Simulation summary

hexagonal zinc sulfide, initial structure: wurtzite by DFT (PBEsol) => V/N 19.2 Å3/atom; vs expt.: volume 19.81 Å³/atom (diffraction)
CuSiP2 (I-42d, no. 122) by DFT (r2SCAN) => electron-phonon-coupling-weighted log-average phonon energy 15.6 meV, London magnetic penetration depth of the defect-free crystal from r2SCAN 64 nm, ξ_0 (clean limit, r2SCAN) 106 nm, superconducting gap variation over the Fermi surface (r2SCAN) 33 %, λ⟨ω²⟩ (r2SCAN) 479 meV²
CsPbSn4 (P6/mmm, no. 191) by r²SCAN+rVV10 => solar absorptance α_s (flat surface) 35 %, localized surface plasmon resonance quality factor −ε_1/ε_2 at 633 nm 0.92, R(633 nm) 64 %, daylight transmittance at a film thickness of 10 nm 40 %, reflectance difference between polarizations at 633 nm 47 points, ω_p,mid/ω_p,max (principal values) 1
zinc-blende BP (F-43m), at 2 GPa by DFT (PBE) => m_e* 0.31 m0; vs expt.: BP (zincblende, F-43m) at ambient pressure: electron mass 0.67 m_e (300 K)